DFT results

compound & symmetry & method & result & experiment \\
\hline
C9H6O3W & P21/m, no. 11 & r²SCAN+rVV10 shifted to the HSE06 gap & refractive index at 589 nm (along b) 2.07; refractive index at 589 nm (at 27° from a) 2.10; refractive index at 589 nm (at 17° from c) 2.29 & - \\
C5H4Cl2N2O & Pna21 & r²SCAN+rVV10 shifted to the HSE06 gap & refractive index at 589 nm (along a) 1.87; refractive index at 589 nm (along b) 1.61; refractive index at 589 nm (along c) 1.88 & - \\
BeInPO4 & Pna21, no. 33 & r²SCAN shifted to the HSE06 gap & refractive index at 589 nm (along a) 1.93; refractive index at 589 nm (along b) 2.07; refractive index at 589 nm (along c) 2.25 & - \\
NaTiI4 & P2/m, no. 10 & r²SCAN+U+rVV10 shifted to the HSE06 gap & refractive index at 589 nm (at 39° from c) 2.20; refractive index at 589 nm (along b) 2.33; refractive index at 589 nm (at 41° from a) 2.49 & - \\
LaMg3Sb3 & R-3, no. 148 & r²SCAN+rVV10 shifted to the HSE06 gap & refractive index at 589 nm (across c) 4.61; refractive index at 589 nm (along c) 4.49 & - \\
CsNa2NpF6 & R3 & r²SCAN shifted to the HSE06 gap & refractive index at 589 nm (across c) 1.52; refractive index at 589 nm (along c) 1.53 & - \\
InVBr3 & Pnma & r²SCAN+U+rVV10 shifted to the HSE06 gap & refractive index at 589 nm (along a) 2.37; refractive index at 589 nm (along b) 2.43; refractive index at 589 nm (along c) 2.31 & - \\
Gd2MnN3 & Immm & r²SCAN shifted to the HSE06 gap & refractive index at 589 nm (along a) 4.00; refractive index at 589 nm (along b) 3.53; refractive index at 589 nm (along c) 3.05 & - \\
AuAsSe & P21/c, no. 14 & r²SCAN+rVV10 shifted to the HSE06 gap & refractive index at 589 nm (at 46° from c) 4.36; refractive index at 589 nm (along b) 3.55; refractive index at 589 nm (at 37° from a) 5.56 & - \\
Li3OsCl8 & C222, no. 21 & r²SCAN shifted to the HSE06 gap & refractive index at 589 nm (along a) 2.21; refractive index at 589 nm (along b) 2.34; refractive index at 589 nm (along c) 2.54 & - \\
bütschliite K2Ca(CO3)2 & - & r²SCAN shifted to the HSE06 gap & refractive index at 589 nm (across c) 1.64; refractive index at 589 nm (along c) 1.49 & refractive index = 1.605 (at 589 nm, in the basal plane), refractive index = 1.453 (at 589 nm, along c) \\
CsP2AtO8 & C2/m, no. 12 & r²SCAN shifted to the HSE06 gap with spin–orbit coupling & refractive index at 589 nm (at 33° from a) 1.90; refractive index at 589 nm (along b) 2.01; refractive index at 589 nm (at 27° from c) 2.05 & - \\